Simulation summary

## ZnZr5 (P4/mmm, no. 123)
DFT (PBEsol) results
a-axis lattice constant: 3.150 Å
lattice parameter c: 12.63 Å
density ρ: 6.913 g/cc
mean nearest-neighbour distance: 3.021 Å

## VTiO4 (Pca21, no. 29), Cr_V, 25% Cr doping
hybrid DFT (HSE06) results
remark: doubtful: the cells may differ in a second way, such as a distortion that only some of them made, so their differences needn't come from the stated change
a-axis lattice constant: 5.089 Å
lattice constant b: 5.404 Å
lattice parameter c: 9.103 Å
average of the 6 shortest interatomic distances from the doping site: 1.970 Å
relative change in volume per atom: 0.395 %

## ZrS2 (P63mc, no. 186), under uniaxial strain of +2.4% in the [0001] direction
HSE06+D3 results
a-axis lattice constant: 3.660 Å
lattice parameter c: 12.42 Å
density ρ: 3.579 g/cc
mean nearest-neighbour distance: 2.557 Å
smallest first-neighbour distance of zirconium: 2.557 Å
d_max from Zr to its first coordination shell: 2.557 Å
experimental value: unstrained ZrS2 (hexagonal, P-3m1): density 3.87 g/cm³

## Sb4SeTe5 (Cm), Br substituting for Te (site 3 of 5), 1 in 15
rVV10 results
a-axis lattice constant: 7.663 Å
lattice constant b: 4.349 Å
lattice parameter c: 19.99 Å
average of the 6 shortest interatomic distances from the doping site: 3.304 Å
relative change in volume per atom: -0.127 %

## SmRh2 (Fd-3m)
vdW-DF2 results
a-axis lattice constant: 7.821 Å
experimental value: a = 7.537 Å (powder X-ray diffraction at room temperature)

## diaspore (AlO2H)
r²SCAN+D3 results
a-axis lattice constant: 9.387 Å
lattice constant b: 2.834 Å
lattice parameter c: 4.375 Å
experimental value: a = 9.425 Å (Pbnm b is Pnma a, on the paper's own axes)

## zinc-blende ZnTe
revPBE results
a-axis lattice constant: 6.242 Å
experimental value: a = 6.104 Å (cubic, 300 K)

## TaNbW2 (Pmmm), +1.5% biaxial strain in the (001) plane
DFT (r2SCAN) results
a-axis lattice constant: 3.277 Å
lattice constant b: 4.617 Å
lattice parameter c: 4.496 Å
density ρ: 15.66 g/cc
mean nearest-neighbour distance: 2.782 Å
smallest first-neighbour distance of tungsten: 2.782 Å

## Ga4Al3P2As5 (R3m)
DFT (r2SCAN) results
a-axis lattice constant: 3.969 Å
lattice parameter c: 68.03 Å

## Ba2YTaO6 (Fm-3m)
r²SCAN+D3 results
a-axis lattice constant: 8.436 Å
experimental value: a = 8.435 Å (diffraction)

## Pb2TiLiO6 (R3, no. 146)
DFT (r2SCAN) results
a-axis lattice constant: 5.451 Å
lattice parameter c: 14.70 Å
density ρ: 7.442 g/cc
mean nearest-neighbour distance: 2.021 Å

## Ga4CuIr3La2 (P-4m2, no. 115), +2% (110) biaxial strain
DFT (r2SCAN) results
a-axis lattice constant: 4.222 Å
lattice parameter c: 10.67 Å
density ρ: 10.46 g/cc
mean nearest-neighbour distance: 2.648 Å
smallest first-neighbour distance of lanthanum: 3.148 Å
d_max from La to its first coordination shell: 3.418 Å

## CdGeN2 (I-42d, no. 122), +1.6% (001) biaxial strain
DFT (r2SCAN) results
a-axis lattice constant: 5.012 Å
lattice parameter c: 8.430 Å
density ρ: 6.684 g/cc
mean nearest-neighbour distance: 1.975 Å
smallest first-neighbour distance of nitrogen: 1.869 Å
d_max from N to its first coordination shell: 1.869 Å

## BiSb3S6 (P21/m, no. 11), Hg_Sb (site 1 of 3), 1-in-12 replacement
DFT (r2SCAN) results
a-axis lattice constant: 11.60 Å
lattice constant b: 3.885 Å
lattice parameter c: 11.80 Å
average of the 3 shortest interatomic distances from the doping site: 2.469 Å
relative change in volume per atom: 0.076 %

## Mo4Cr2Ta3 (P-3m1, no. 164), under uniaxial strain of +1.5% in the [1-100] direction
DFT (r2SCAN) results
a-axis lattice constant: 4.492 Å
lattice parameter c: 8.077 Å
density ρ: 12.25 g/cc
mean nearest-neighbour distance: 2.654 Å
smallest first-neighbour distance of tantalum: 2.674 Å
d_max from Ta to its first coordination shell: 2.776 Å

## chalcopyrite CuAlSe2 (I-42d)
hybrid DFT (HSE06) results
a-axis lattice constant: 5.637 Å
lattice parameter c: 11.04 Å
experimental value: a = 5.617, c = 10.92 Å (chalcopyrite, 298 K)